Calculated properties

formula & symmetry & case & functional & remark & result & measured \\
\hline
Y$_2$FeCo$_3$Si$_4$ & C222, orthorhombic & - & DFT-r2SCAN & - & magnetic moment per atom 0.00 Bohr magnetons per atom & - \\
In$_3$Sn$_4$Te$_8$ & C2/m, monoclinic & - & r²SCAN+rVV10 & - & density of states at the Fermi energy including spin-orbit interaction 0.36 per eV per atom & - \\
Pd$_2$CoIn & P4/mmm, tetragonal & - & DFT-HSE06 & - & c$_{13}$ 117.0 GPa; c$_{33}$ 191.2 GPa; c$_{44}$ 71.61 GPa; maximum site-projected spin moment 2.004 μ_B; Hill-averaged Poisson ratio 0.321; polycrystalline longitudinal sound velocity 4.567 km/s & - \\
YNbO4 & P2/c & - & DFT-r2SCAN & - & effective electron mass at 16° to the [10$\bar{1}$] direction 1.7 m_0; effective electron mass at 14° to the [101] direction 2.7 m_0; b-axis electron effective mass 3.3 m_0 & - \\
Ca2MgS3 & P-3m1 & - & DFT-PBEsol & - & unit-cell parameter a 3.878 Å; lattice parameter c 9.489 Å; mass density 2.695 g/cm³; mean nearest-neighbour (NN) spacing 2.719 Å & - \\
Sr4CaF10 & I4/m & - & DFT-r2SCAN & - & elastic modulus c$_{11}$ 130 GPa; elastic modulus c$_{12}$ 51.3 GPa; elastic modulus c$_{13}$ 48.3 GPa; elastic modulus c$_{33}$ 134 GPa; elastic modulus c$_{44}$ 32.1 GPa; elastic modulus c$_{66}$ 36.1 GPa & - \\
NiPt2Te4 & C2/m & - & DFT-HSE06 & - & calculated bandgap 0.00 eV & - \\
(NH$_4$)$_2$K$_3$Al$_4$TaF$_{22}$ & P1, triclinic & - & DFT-HSE06 & - & calculated minimum vertical gap between the valence and conduction bands 6.70 eV; mass density 2.95 g/cm³ & - \\
Sr$_2$Mg(OH)$_6$ & P2$_1$/c, monoclinic & - & DFT-r2SCAN & - & d$_{NN}$(O–H) 0.96 Å; d$_{NN}$(Mg–O) 2.04 Å; d$_{NN}$(Sr–O) 2.52 Å & - \\
orthorhombic lanthanum dititanate & Cmc2$_1$, orthorhombic & (010) facet, top layer O, then LaO & DFT-r2SCAN & - & calculated energy gap at the surface 3.28 eV & - \\
hexagonal SnCuLa$_{3}$Se$_{7}$ & P6$_{3}$ & - & r²SCAN+rVV10 & - & u$_{rms}$ of La along c at 298 K 0.104 Å; root mean square atomic displacement (La, ⊥ c, 298 K) 0.092 Å; u$_{rms}$ of Cu along c at 298 K 0.178 Å; root mean square atomic displacement (Cu, ⊥ c, 298 K) 0.102 Å; u$_{rms}$ of Sn along c at 298 K 0.085 Å; root mean square atomic displacement (Sn, ⊥ c, 298 K) 0.105 Å & - \\
K$_2$HgPu$_3$O$_{12}$ & P$\bar{1}$, triclinic & - & r²SCAN+U & - & Bader partial charge averaged over K sites 0.91 e; Bader partial charge averaged over Hg sites 1.09 e; Bader partial charge averaged over Pu sites 2.78 e; Bader partial charge averaged over O sites -0.94 e & - \\
VSb$_4$ & C2/c, monoclinic & - & DFT-HSE06 & doubtful: it relaxed to a cell whose proportions differ from the given one's by over 8% & heat of formation -0.18 eV per atom & - \\
C$_{10}$H$_8$Cl$_2$MnN$_2$ & Pban, orthorhombic & - & r²SCAN+rVV10 & - & effective mass of electrons in the layer plane 2.6 m_0; electron density-of-states effective mass 6.3 m_0; effective density of states in the conduction band at 300 K 4e+20 cm^-3; gap to the next-higher conduction band in the same spin channel 0.00 eV; m$_h$ 9.4 m_0; in-plane effective mass of holes 6.3 m_0 & - \\
WSi$_2$/Si (001) Schottky junction, with C segregated at the interface & - & - & DFT-r2SCAN & - & specific interface energy γ$_i$ 1.70 J/m2 & - \\
spinel cadmium chromium sulfide & - & using the r²SCAN-relaxed structure & r²SCANh & - & calculated bandgap 2.02 eV & optical gap 1.57 eV (optical absorption edge at room temperature) \\
InSn & P4/mmm & -2% uniaxial strain along [100] & DFT-r2SCAN & doubtful: the k-mesh, or the interpolation on it, may be too coarse & lowest zone-center optical phonon frequency (negative if imaginary) -31.13 1/cm & - \\
Cu$_2$InO$_4$ & I4$_1$/a, tetragonal & neutral He in an interstitial position ($\mathrm{He_{i}}$), supercell size: 28 atoms & PBEsol+DMFT & - & largest screened d-shell local moment in the paramagnetic phase 0.667 μ_B; largest instantaneous d-shell magnetic moment 0.907 μ_B & - \\
BaPb$_2$Te$_2$Se & Immm, orthorhombic & - & PET-OMat-S (machine-learned potential) & - & V/N 36.3 Å³ per atom & - \\
CsAlH$_2$ & Cmcm, orthorhombic & - & DFT-HSE06 & - & calculated minimum vertical gap between the valence and conduction bands 1.39 eV; calculated E$_g$ (with SOC) 1.39 eV & - \\
Ba$_3$Ni$_2$O$_6$ & I4/mmm, tetragonal & - & DFT-HSE06 & - & maximum absolute site-projected moment within Ni spheres 1.22 μ_B; maximum absolute site-projected moment within O spheres 0.17 μ_B & - \\
TiNb$_6$Mo$_2$ & C2/m, monoclinic & - & DFT-r2SCAN & - & absorption cross section per particle volume (C$_{abs}$/V) for a small sphere immersed in water, 400 to 700 nm 12 μm²/μm³; absorption cross section per particle volume (C$_{abs}$/V) for a small sphere immersed in water, 700 to 1350 nm 3.9 μm²/μm³ & - \\
SrRhNiSb2 & P4/nmm & (100) surface, 6.7 Å film & DFT-PBEsol & - & γ$_{surf}$ 0.89 J/m2 & - \\
Sr$_2$FeO$_3$Cl & P4/nmm, tetragonal & - & r²SCAN+U & - & Fe 3d orbital occupancy per atom 5.7; band center ε_3d − E$_{VBM}$ of occupied Fe states -5.25 eV; O 2p orbital occupancy per atom 5.3; band center ε_2p − E$_{VBM}$ of occupied O states -2.11 eV; Cl 3p orbital occupancy per atom 5.7; band center ε_3p − E$_{VBM}$ of occupied Cl states -3.01 eV & - \\